Computed values

Li₂PdTe (Fm-3m, No. 225) by r2SCAN+rVV10 => ρ_calc 6.35 g/cm^3, energy above the convex hull of competing phases 244 meV per atom, cohesive energy of the solid 3.19 eV/atom, N(EF) 0.30 per eV per atom
Hf2GeSiO8 (I-4), Ta substituting for Hf (site 2 of 2), 1 in 4 by PBE (remark: doubtful) => maximum spin magnetic moment on a single atom 0.712 Bohr magnetons
zvyagintsevite (PbPd₃) by PBEsol => V/N 16.4 A^3/atom; vs measured: volume 16.16 Å³/atom (diffraction)
AlN₂Sc (P-4m2, No. 115) by GW (G0W0 from PBE) => computed bandgap 3.16 eV
Ga₂NbZr₃ (P-3m1, No. 164) by linear response in PBEsol => λe-ph 0.69
LuHfF7 (Imm2) by r2SCAN => net spin moment 0.00 μB/atom
rock-salt MgSe (Fm-3m) by PBEsol => V/N 20.2 A^3/atom
hexagonal Li3Sb (P63/mmc) by WC => CBM effective mass 0.28 mₑ
CaCo₂P₂ (I4/mmm, No. 139), neutral P antisite on the Co site, 25-atom supercell by r2SCAN => electronic DOS in a window of about ±0.4 eV centered on the Fermi energy 0.417 states/eV per atom, spin polarization near EF 7.89 %, maximum spin magnetic moment on a single atom 0.750 Bohr magnetons
Pt2Al3 (P-3m1) by r2SCAN => E_form -1.09 eV/atom; vs measured: formation enthalpy -475 kJ/mol (quoted from the de Boer and Pretorius compilations)
HI₃K₄ (Pm-3m, No. 221) by PET-OMAD-S (machine-learned potential) => bulk modulus B0 13 GPa
CuPt-ordered AsGa₂P, +2% equibiaxial strain in (0001) by PBEsol => relative change in the (0001) interplanar spacing -0.867 %